The element Fr has a first ionisation energy of 393 kJ/mol. The first ionisation energy of the Ra atom is 509 kJ/mol.